DFT results

the Rh-Pd-Zn compound Rh$_{2}$PdZn$_{3}$ (P4/mmm, No. 123) ((100) plane strained biaxially by -0.5%) was studied in PET-OMat-S (machine-learned potential) (remark: without LO-TO splitting), where its highest zone-center phonon equals 216 cm-1.

Within MACE-MPA-0 (machine-learned potential), the Ti-Mo-Cu compound Ti$_{3}$Mo$_{2}$Cu (P$\bar{3}$m1, No. 164) (remark: without LO-TO splitting) is found to have a highest zone-center phonon of 244 cm-1.

Within Stillinger-Weber (force field), the mercury zinc sulfide Hg$_{3}$ZnS$_{4}$ (R3m, No. 160) (remark: without LO-TO splitting) is found to have a highest zone-center phonon of 443 cm-1.

the Mn-Pd-Ni compound Mn$_{2}$Pd$_{3}$Ni$_{3}$ (Pmmm, No. 47) was studied in r2SCAN meta-GGA (remark: without LO-TO splitting), where its highest zone-center phonon equals 255 cm-1.

Within HSE06 hybrid DFT, the thallium rubidium sulfide Tl$_{3}$RbS$_{2}$ (P$\bar{4}$m2, No. 115) (at 0.5 GPa) (remark: without LO-TO splitting) is found to have a highest zone-center phonon of 180 cm-1.

Within r²SCAN+U, the strontium iron niobium oxide Sr$_{4}$FeNbO$_{8}$ (Cmmm, No. 65) (remark: without LO-TO splitting) is found to have a highest zone-center phonon of 835 cm-1.

Ag2ZnSiSe4 (I-4) was studied in r2SCAN meta-GGA (remark: without LO-TO splitting), where its highest zone-center phonon equals 395 cm-1.

Within DFT (PBEsol), ZrNbAl6 (C2/m) (remark: without LO-TO splitting) is found to have a highest zone-center phonon of 346 cm-1.

the copper oxide CuO (I4/m, No. 87) was studied in r2SCAN meta-GGA (remark: without LO-TO splitting), where its highest zone-center phonon equals 572 cm-1. Measurements on CuO (monoclinic tenorite, C2/c) find a highest zone-centre phonon of 633.5 cm⁻¹ (powder, in situ Raman).

YZnPO (R-3m) was studied in PET-MAD-S 1.6+D3(BJ) (machine-learned potential) (remark: without LO-TO splitting), where its highest zone-center phonon equals 465 cm-1.

Within r2SCAN meta-GGA, MgAl$_{2}$GeN$_{4}$ (I$\bar{4}$2m, No. 121) (remark: without LO-TO splitting) is found to have a highest zone-center phonon of 736 cm-1.

Within r2SCAN meta-GGA, the potassium selenide KSe (P6$_{3}$/mmc, No. 194) (remark: without LO-TO splitting) is found to have a highest zone-center phonon of 255 cm-1.

the copper vanadium oxide CuV$_{2}$O$_{6}$ (P$\bar{1}$, No. 2) (+1% uniaxial deformation along [001], cell otherwise fixed) was studied in DFT (PBEsol) (remark: without LO-TO splitting), where its highest zone-center phonon equals 944 cm-1.

ZrRhPt (P63/mmc) was studied in HSE06 hybrid DFT (remark: without LO-TO splitting), where its highest zone-center phonon equals 190 cm-1.

Within DFT (PBEsol), the Fe-Pt-Pd-Ni compound Fe$_{4}$PtPdNi$_{2}$ (Cmmm, No. 65) (remark: without LO-TO splitting) is found to have a highest zone-center phonon of 267 cm-1.

VTi$_{2}$SiC$_{4}$ (P3m1, No. 156) (at the lattice parameters of TaTi$_{2}$SiC$_{4}$) was studied in r2SCAN meta-GGA (remark: without LO-TO splitting), where its highest zone-center phonon equals 728 cm-1.